DFT results

Calculations on B2 TiRu (space group Pm-3m, No. 221) with revTPSS yield an E$_{form}$ of -0.76 eV per atom. In the lab, it shows a formation enthalpy of -154 kJ/mol (calorimetry).

With r2SCAN, we obtain for Zr3N (space group Cmme) a Re(ε) at 633 nm of -3.7 and an Im(ε) at 633 nm of 21.

Calculations on holes in CaCuAs (space group P63/mmc) with HSE06 + spin-orbit coupling yield a maximum S²σ/τ at 300 K of 3.7 ×10¹⁰ W/(m K² s), a maximum S²σ/τ at 600 K of 12 ×10¹⁰ W/(m K² s) and a maximum S²σ/τ at 900 K of 24 ×10¹⁰ W/(m K² s).

With HSE06, we obtain for Mg$_5$HfAu$_6$ (space group P-1, No. 2) an average DOS within approximately ±0.4 eV of the Fermi level of 0.309 states/eV per atom.

Calculations on Cs2Ge4O9 (space group P63/m) with r2SCAN yield a per-atom electron population of the occupied O(2p) states of 5.1 and a normalized first moment of the occupied O 2p projected density of states about the VBM of -2.29 eV.

With r2SCAN, we obtain for Cs$_2$RbSn$_2$F$_7$ (space group C2/m, No. 12) an electron m* at 6° relative to [10−1] of 0.72 m_0, a m$_e$*[010] of 0.83 m_0 and an effective mass of electrons at an angle of 22° to the normal of the (100) plane of 0.91 m_0.

Calculations on Al$_2$SnTe (space group I-42d, No. 122) with r2SCAN+rVV10 yield a minimum Al–Sn interatomic distance of 2.63 Å and a minimum Al–Te interatomic distance of 2.75 Å.

With r2SCAN with HSE06 band edges, we obtain for Ag at the Zn position (AgZn) in ZnInGaO$_4$ (space group R3m, No. 160) (under the most favorable growth conditions for the defect) a formation energy with the Fermi level at midgap of 1.87 eV.

Calculations on Bi3PS3 (space group P21/m) with r2SCAN+rVV10 shifted to the HSE06 gap yield a computed optical absorption onset relative to E$_g$ of 0.13 eV, a direct-transition absorption onset at α = 10 × 10⁴ cm⁻¹ of 1.28 eV, a direct optical absorption coefficient α at λ = 589 nm of 66 per μm and a maximum theoretical PV efficiency for a 0.5-micrometer-thick absorber (direct absorption only) of 24.8 %.

With r2SCAN, we obtain for Pr(HCO$_2$)$_3$ (space group R3m, No. 160) an average partial charge on praseodymium by Bader partitioning of 2.37 e, an average partial charge on hydrogen by Bader partitioning of 0.12 e, an average partial charge on carbon by Bader partitioning of 1.68 e and an average partial charge on oxygen by Bader partitioning of -1.30 e.

With PBEsol, we obtain for Cd5S3Te2 (space group R3m) an arithmetic mean of the Voigt and Reuss shear moduli of 15.30 GPa, an E$_{VRH}$ of 41.68 GPa, an elastic modulus C$_{11}$ of 74.99 GPa, an elastic modulus C$_{12}$ of 39.50 GPa, an elastic modulus C$_{13}$ of 35.56 GPa and an elastic modulus C$_{33}$ of 83.09 GPa.

Calculations on F-43m ZnTe(110) on I4mm Pb2ZrTiO6(110) [perovskite (100)] with r2SCAN+rVV10 with HSE06 band edges yield a valence band step from the substrate to the film of 1.44 eV.

Calculations on TiAt$_2$Br (space group Amm2, No. 38) with r2SCAN+rVV10 yield a conduction-band effective mass along c of 1.8 m_0, a m$_e$*[010] of 4.2 m_0 and an effective electron mass in the a direction of 18 m_0.

With r2SCAN+rVV10, we obtain for Sr$_2$P (space group Cmce, No. 64) an E$_{exfol}$ of 44.6 meV Å⁻², an E$_{exfoliation}$ of 254 meV per atom, an exfoliation energy for a more favorable stacking order of 45.0 meV Å⁻², a density of states D(E$_F$) of the free-standing layer of 0.91 per eV per atom and a work function W of the 2D sheet of 3.20 eV.

Calculations on Sr$_6$Bi$_2$ON (space group Fm-3m, No. 225) with r2SCAN+rVV10 yield a strontium electric field gradient (V$_{zz}$) of -13.8 ×10²¹ V/m², a strontium electric field gradient (EFG) asymmetry parameter of 0.00, a Sr NQCC (absolute value) of 102 MHz, a position of the highest-frequency peak in the strontium NQR spectrum of 16.9 MHz, a bismuth electric field gradient (V$_{zz}$) of 0.00 ×10²¹ V/m² and an oxygen electric field gradient (V$_{zz}$) of 0.00 ×10²¹ V/m².

With r2SCAN+rVV10, we obtain for W(110) on top of Ti-terminated Ti$_2$SC(0001) a W$_{sep}$ of 4.93 J m⁻², a min(W$_{sep}$, 2γ_metal) of 4.93 J m⁻², a contact angle (CA) of 75 ° and an interfacial spacing d of 2.39 Å.

Calculations on C49 TiSi$_2$ (under biaxial strain of +1% in the (100) plane) with WC yield an average DOS within approximately ±0.2 eV of the Fermi level of 0.268 states/eV per atom.

With HSE06, we obtain for a W-on-Zr antisite (WZr) in Zr$_2$WO$_4$(PO$_4$)$_2$ (space group Pbcn, No. 60) a (-1/-2) defect level above the top of the valence band of 5.07 eV and a (-1/-2) defect level below the bottom of the conduction band of 0.21 eV.

Calculations on Cs$_6$Ag$_3$Ta$_2$AsTe$_4$S$_8$ (space group Fddd, No. 70) with HSE06 yield a computed minimum direct energy gap of 0.37 eV and a computed E$_g$ (with SOC) of 0.51 eV.

With r2SCAN+U, we obtain for CaMg$_{14}$CoO$_{16}$ (space group P4/mmm, No. 123) a B/G ratio of 1.31, a v$_l$ of 9.36 km/s, a speed of sound (transverse waves) of 5.75 km/s, an average elastic wave velocity v$_m$ of 6.35 km/s, a Debye characteristic temperature of 888 K and a minimum lattice contribution to the thermal conductivity of 2.6 W/m-K.

With r2SCAN, we obtain for Na$_2$NiAl$_{10}$O$_{17}$ (space group R-3m, No. 166) a G of 86 GPa and a Young's modulus (Y) of 218 GPa.

With r2SCAN, we obtain for Fe$_7$Zn (space group Fm-3m, No. 225) a Zn local moment of -0.09 μB.

With r2SCAN+rVV10, we obtain for V$_4$MoSe$_9$S (space group R3m, No. 160) a stiffness coefficient c$_{11}$ of 156 GPa, a stiffness coefficient c$_{12}$ of 48.5 GPa, a stiffness coefficient c$_{13}$ of 12.1 GPa, a stiffness coefficient c$_{33}$ of 42.4 GPa, a stiffness coefficient c$_{44}$ of 12.1 GPa and a stiffness coefficient c$_{14}$ of -3.0 GPa.

Calculations on In5AgS8 (space group F-43m) with HSE06 yield an E$_{form}$ of -0.65 eV per atom.

Calculations on Ni$_3$Sn$_4$(100) on top of InPO$_4$(001) with r2SCAN+rVV10 yield a minimum distance across the interface d$_{min}$ of 1.87 Å.

With r2SCAN, we obtain for Zn2Mo3O8 (space group R-3m) a mass density of 6.06 g/cm3, an energy above the lowest-energy combination of other phases of 25 meV per atom and a cohesive energy of 5.24 eV per atom.

With PET-OMAD-S (machine-learned potential), we obtain for ordered ZnIn$_{0.5}$Ga$_{1.5}$O$_4$ (space group R-3m, No. 166) a min. optical phonon freq. at Γ (imag. as negative) of 99.35 cm-1, a κ$_l$,avg (300 K) of 14.52 W/m-K, a basal-plane (⊥ c) lattice thermal conductivity at T = 300 K of 12.56 W/m-K, a κ$_L$ along the c axis at 300 K of 18.44 W/m-K and an orientation-averaged phonon thermal conductivity at 300 K for isotopically pure material of 14.70 W/m-K.

With r2SCAN, we obtain for La3Ni2Si2 (space group Immm) a reflectivity at 450 nm of 49 %, a reflectivity at 550 nm of 49 %, a reflectivity at 633 nm of 52 % and a reflectivity at 650 nm of 52 %.

With r2SCAN, we obtain for Sr$_3$TeO$_6$ (space group P2$_1$/c, No. 14) (calculated at 300 K) a median MFP of heat-carrying phonons of 20 nm, a κ-weighted median phonon speed of 2.9 km/s and a median relaxation time τ of the heat carriers of 5.9 ps.

With rVV10, we obtain for a neutral Pt-on-Mg antisite (PtMg) in MgPt$_3$O$_8$ (space group R-3m, No. 166) (supercell of 48 atoms) a total spin moment per cell of 0.000 μB and a highest spin moment of any atom of 0.000 μB.

Calculations on Tl$_3$Cu$_2$NiBr$_9$ (space group P-3m1, No. 164) with r2SCAN+U+rVV10 yield a Fermi-level density of states of 0.28 per eV per atom.

With PBEsol, we obtain for YRu$_3$AlSb (space group P-6m2, No. 187) (remark: doubtful) an average DOS within approximately ±0.2 eV of the Fermi level of 0.959 states/eV per atom.